{"formula": "D03 Cu3Sn", "xc": "DFT-HSE06", "theoretical band gap [eV]": 0.0, "observed": "Cu3Sn (Cmcm): band gap 0 eV (metallic, no gap)"}
{"formula": "Ni3ZnAl2", "sg": "P4/mmm, no. 123", "xc": "DFT-HSE06", "volume [Å³/atom]": 12}
{"formula": "ordered Mg2In0.5Ga2.5", "sg": "P4/mmm, no. 123", "xc": "DFT-r2SCAN", "reflectance (450 nm) [%]": 86, "reflectance (550 nm) [%]": 83, "reflectance (633 nm) [%]": 85, "reflectance (650 nm) [%]": 86}
{"formula": "ordered BaPt3As0.5P0.5", "sg": "R-3m, no. 166", "xc": "DFT-r2SCAN", "reflectance (450 nm) [%]": 46, "reflectance (550 nm) [%]": 48, "reflectance (633 nm) [%]": 50, "reflectance (650 nm) [%]": 50}
{"formula": "MoRu4Al3", "sg": "P4/mmm, no. 123", "xc": "DFT (LDA)", "volume [Å³/atom]": 13}
{"formula": "Ga2(TeO3)3·3H2O", "sg": "R3c, no. 161", "xc": "DFT-r2SCAN", "volume [Å³/atom]": 11, "observed": "volume 11.62 Å³/atom (295 K, diffraction)"}
{"formula": "HfMoSn2S8", "sg": "C2/m, no. 12", "case": "ε_biax = +1.5% in the (010) plane", "xc": "PET-OMat-S (machine-learned potential)", "lowest optical phonon at the zone centre (negative if imaginary) [cm⁻¹]": -41.88}
{"formula": "Ba3Au2", "sg": "R-3", "xc": "DFT-r2SCAN", "volume [Å³/atom]": 38}
{"formula": "monoclinic HfO2(100) slab", "sg": "P2_1/c, no. 14", "case": "5.0 Å thin film", "xc": "DFT (LDA)", "theoretical smallest direct gap [eV]": 3.613, "observed": "bulk HfO2 (monoclinic, P21/c): smallest direct gap 5.61 eV (powder, 300 K, diffuse reflectance)"}
{"formula": "Ba2Pt4AuGe3", "sg": "P-4m2", "xc": "DFT-r2SCAN", "resistivity times mean free path along worst axis [×10⁻¹⁶ Ω m²]": 41.1}
{"formula": "Hf3Cd2HgGa6", "sg": "C2/m, no. 12", "xc": "MACE-MPA-0 (machine-learned potential)", "formation energy [eV/atom]": -0.3}
{"formula": "Ag3Ga3SiSe8", "sg": "P-4, no. 81", "xc": "DFT-HSE06", "theoretical band gap [eV]": 2.1}
{"formula": "zinc fluoride (110) on a zirconium silicate (100) substrate", "xc": "r2SCAN+rVV10 with HSE06 band edges", "valence offset (film less substrate) [eV]": -0.438, "conduction offset (film less substrate) [eV]": -0.774}
{"formula": "Ti8ON7", "sg": "Fm-3m, no. 225", "case": "neutral nitrogen monovacancy, nitrogen chemical potential at its upper limit", "xc": "DFT-r2SCAN", "formation energy [eV]": 3.2}
{"formula": "CrP", "sg": "P-6m2, no. 187", "xc": "DFT-r2SCAN", "elastic constant (C11) [GPa]": 329, "elastic constant (C12) [GPa]": 108, "elastic constant (C13) [GPa]": 147, "elastic constant (C33) [GPa]": 471, "elastic constant (C44) [GPa]": 188}
{"formula": "KZnAsTe3", "sg": "P2_1/m, no. 11", "xc": "r2SCAN+rVV10", "mean Bader basin volume (K) [Å³]": 22.5, "mean Bader basin volume (Zn) [Å³]": 16.0, "mean Bader basin volume (As) [Å³]": 20.4, "mean Bader basin volume (Te) [Å³]": 42.4}